NiLaO3 in R-3c, double counting: following, bands: r2scan, kelvin: 600
functional: r2SCAN+DMFT at 600 K, paramagnetic
paramagnet's gap by DMFT: 0.0 eV
paramagnet's largest lasting local moment along one axis by DMFT: 0.53 μB
largest instantaneous local moment along one axis by DMFT: 1.33 μB
experiment: NiLaO3 (R-3c): band gap = 0 eV (a metal, no gap)

Al4Sb3As in P-43m, Si(Al) defect
functional: r2SCAN+rVV10 with HSE06 band edges
transition level above valence band (+1/0): 1.40 eV
transition level below conduction band (+1/0): 0.02 eV

ZnGeTeO6 in P-31c
functional: r2SCAN shifted to the HSE06 gap
refractive index at long wavelengths: 1.92
electronic permittivity: 3.70
refractive index at 589 nm: 1.95
birefringence at long wavelengths: 0.073
birefringence at 589 nm: 0.074
Abbe number: 41

Ti2Sm2O5S2 in I4/mmm, Zr(Sm) defect
functional: r2SCAN with HSE06 band edges
remark: 4f levels left out
transition level below conduction band (+1/0): 0.01 eV

SrPb2US6 in R3
functional: r2SCAN+SOC
r2SCAN gap with the coupling: 0.80 eV

Co2SbTe2 in P6_3/mmc
functional: r2SCAN+rVV10
electrons per atom (filled shells, Te 5s): 1.9
band centre from the Fermi level (filled shells, Te 5s): -11.60 eV
electrons per atom (filled shells, Te 5p): 4.1
band centre from the Fermi level (filled shells, Te 5p): -3.42 eV

Zn0.625Mg0.375GeAs2 in I-42d, random alloy
functional: HSE06
gaps to the conduction edge at other points (zone-boundary point k = (0.5, 0.5, 0)): 1.48 eV

Au2PdAl in Fmmm
functional: r2SCAN
mean Bader charge (Au): -0.71 e
mean Bader charge (Pd): -0.54 e
mean Bader charge (Al): 1.95 e

Cs3BP2 in C2/c
functional: r2SCAN
bulk modulus: 16 GPa

C10H8CdCl4N2 in P2_1/c
functional: r2SCAN+rVV10
nearest neighbours (H–C): 1.08 Å
nearest neighbours (N–C): 1.34 Å
nearest neighbours (C–C): 1.39 Å
nearest neighbours (C–Cl): 1.73 Å
nearest neighbours (N–Cd): 2.37 Å
nearest neighbours (Cd–Cl): 2.64 Å

Sn3Ba5 in I4/mcm
functional: r2SCAN+SOC
remark: The undoped crystal's own electrons and holes change the coefficient by 10 μV/K or more up to 10²⁰ per cm³ at 300 K, up to 10²⁰ at 600 K and up to 10²¹ at 900 K, and the second set's often at heavier doping and lower temperature too. Those values hang on the overlap, and on giving electrons and holes the same relaxation time. r2SCAN can close a real gap. HSE06 gives these bands no gap
undoped Seebeck coefficient (a, 300 K): 51 μV/K
undoped Seebeck coefficient (a, 600 K): 58 μV/K
undoped Seebeck coefficient (a, 900 K): 52 μV/K
undoped Seebeck coefficient (c, 300 K): -68 μV/K
undoped Seebeck coefficient (c, 600 K): -126 μV/K
undoped Seebeck coefficient (c, 900 K): -145 μV/K

MgI2O6 in P2_1, at 600 K
functional: r2SCAN
median free path (heat carriers): 10 nm
median speed (heat carriers): 2.3 km/s
median lifetime (heat carriers): 4.3 ps